Calculated properties

1. Ag2AsPSe4 (P1): hybrid DFT (HSE06) optical permittivity ε$_{opt}$ 7.41, refractive index 2.72, refractive index anisotropy (Δn) 0.389, below-bandgap Fresnel reflectance 0.214, high-frequency polarizability α$_{∞}$ 33.3 Å³ per formula unit
2. Ac2 Bi1 Ni1 O6 (C2/m, monoclinic): r²SCAN+U spontaneous magnetization 0.091 T, spin polarization of the density of states at the Fermi level -62 %
3. Mg1 Pd2 Si2 (Cmcm, orthorhombic): r²SCAN-L mean density of states in a window of roughly ±0.4 eV centred on E$_{F}$ 0.300 states/eV per atom
4. SrMnAl3 (Pm-3m): DFT (r2SCAN) formation energy -0.17 eV per atom
5. rock-salt SrO: r²SCAN0 optical permittivity ε$_{opt}$ 3.23, frequency of the softest optical mode at the Brillouin-zone center 224 cm-1, highest optical phonon frequency for q → 0 including the nonanalytic term 489 cm-1 [experimental value: electronic permittivity 3.3 (rock salt)]
6. B4 Ce1 Ru4 (I4$_{1}$/acd, tetragonal): DFT (r2SCAN) elastic stiffness C11 454 GPa, elastic stiffness C12 150 GPa, elastic stiffness C13 172 GPa, elastic stiffness C33 447 GPa, elastic stiffness C44 142 GPa, elastic stiffness C66 111 GPa
7. Ga1 Ge1 V1 (P3$_{1}$12, trigonal), on the lattice of VSiGe: DFT (r2SCAN) mean density of states in a window of roughly ±0.2 eV centred on E$_{F}$ 0.508 states/eV per atom
8. Sc8As3PS3 (R-3m): DFT (r2SCAN) CIELAB lightness 61, CIELAB a* (+ red, − green) 1, b* value -6, chroma C* 6
9. Ce1 H1 Ni1 Sn1 (Pnma, orthorhombic): DFT (r2SCAN) unscreened intraband plasma energy 1.79 eV, minimum principal-axis bare plasma energy ħω_p,min 1.54 eV, energy of the lowest-lying plasmon 13.86 eV, solar absorptivity of the opaque material 50 %, visible light transmission (VLT) through a 10 nm film 29 %, hyperbolic window width 0.00 eV
10. Am1 Ce1 Po6 (Amm2, orthorhombic): r²SCAN+rVV10 electronic DOS at the Fermi energy 0.62 per eV per atom
11. HSbS2 (C2/m): PET-OMat-S+D3(BJ) (machine-learned potential) formation energy -0.29 eV per atom
12. Ge5 La8 P1 (I-4, tetragonal): DFT (r2SCAN) closest La–P contact distance 3.02 Å, closest La–Ge contact distance 3.06 Å
13. BaZrN2 (P4/nmm), K on Ba's site: r²SCAN with HSE06 band edges acceptor level (-1/0) above E$_{v}$ 0.01 eV, acceptor level (-1/0) below E$_{c}$ 2.06 eV
14. iridarsenite (IrAs2) (P21/c): r²SCAN-L formation energy -0.48 eV per atom
15. Ba1 O3 Ti1 (C222$_{1}$, orthorhombic), conduction-band electrons: HSE06+SOC (S²σ/τ)_max at room temperature 3.5 ×10¹⁰ W/(m K² s), (S²σ/τ)_max at T = 600 K 12 ×10¹⁰ W/(m K² s), (S²σ/τ)_max at T = 900 K 25 ×10¹⁰ W/(m K² s)
16. Ag2 La1 Y3 (P4/mmm, tetragonal), (110)-oriented surface, 5.1 Å film: DFT (r2SCAN) mean density of states in a window of roughly ±0.2 eV centred on E$_{F}$ 1.119 states/eV per atom
17. In5 La3 (Cmcm, orthorhombic): DFT (r2SCAN) hyperbolic window width 0.00 eV, mean interband ε″ (800–2500 nm) 34
18. Mg3 Sc1 (Fm-3m, cubic): DFT (r2SCAN) modulus of elasticity in shear 31.5 GPa, Young's modulus of elasticity 76.9 GPa, Poisson's ratio (μ) 0.22, theoretical density 2.18 g/cm3, bulk modulus 46.1 GPa, universal anisotropy 2.6
19. Ba4 Mn1 O12 Sn3 (Im-3m, cubic): r²SCAN+U shifted to the HSE06 gap photon energy hν at the 10 per micron onset of direct absorption 3.27 eV, optical absorption coefficient for vertical transitions at a wavelength of 589 nm 0.00 per μm, maximum theoretical PV efficiency for a 0.5-micrometer-thick absorber (direct absorption only) 4.0 %
20. Sc3 Si5 (Fdd2, orthorhombic): DFT (r2SCAN) v$_{F}$,rms 0.45 ×10⁶ m/s, Allen–Dynes logarithmically averaged phonon energy 24 meV, λ-weighted rms phonon frequency √⟨ω²⟩ 30 meV, product λ⟨ω²⟩ of electron-phonon coupling strength and mean-square phonon energy 320 meV², phonon energy ħω where cumulative λ(ω) reaches λ/2 25 meV, phonon cutoff energy 53 meV
21. Na3Cd2Cl7 (I4/mmm): r²SCAN+D3(BJ) (remark: doubtful) harmonic mean of the directional hole effective masses 2.059 m0
22. FeAs$_{2}$(001) on top of CdTe(110): r²SCAN+rVV10 work of separation 0.77 J/m2, minimum distance across the interface d$_{min}$ 2.56 Å, interface dipole (ID) 0.22 eV
23. F6 Mn2 Sn1 (C2/m, monoclinic): r²SCAN+U largest sphere-integrated spin magnetic moment 4.21 Bohr magnetons
24. Ag4 Al2 Zn5 (P2/m, monoclinic): DFT (r2SCAN) ρλ product along the least favorable axis 15.1 ×10⁻¹⁶ Ω m²
25. Co7 Ir1 (Fm-3m, cubic): DFT (r2SCAN) orientation-averaged linear CTE (100 K) 4.5 ppm/°C, orientation-averaged linear CTE (200 K) 7.1 ppm/°C, orientation-averaged linear CTE (300 K) 7.8 ppm/°C, orientation-averaged linear CTE (400 K) 8.0 ppm/°C, orientation-averaged linear CTE (500 K) 8.1 ppm/°C, orientation-averaged linear CTE (700 K) 8.1 ppm/°C
26. ZrSSe (R-3m): rVV10 lowest optical phonon frequency at Γ (imaginary shown as negative) 20.65 cm-1
27. MgZnBeTe3 (Cc): r²SCAN+rVV10 modulus of elasticity in shear 23 GPa, Young's modulus of elasticity 59 GPa
28. FeGeO3 clinopyroxene (C2/c): DFT (r2SCAN) average volume per atom 11.3 Å3/atom [experimental value: volume 11.40 Å³/atom (diffraction)]
29. Br3 Cs1 Pb1 (I4/mcm, tetragonal): DFT-PBEsol average volume per atom 39.2 Å3/atom [experimental value: Br3 Cs1 Pb1 (Pnma): volume 39.83 Å³/atom (diffraction)]
30. Hf2 Te3 (R-3, rhombohedral), (11-20)-oriented surface: r²SCAN+rVV10 work function φ 4.58 eV
31. P21/c SrNb2O6(010) on F-43m AlP(110): r²SCAN+rVV10 with HSE06 band edges VBO (film − the substrate) -2.73 eV, CBO (film − the substrate) -0.485 eV
32. Au4 Ga1 In3 O8 (P-3m1, trigonal): DFT-PBEsol average volume per atom 13.9 Å3/atom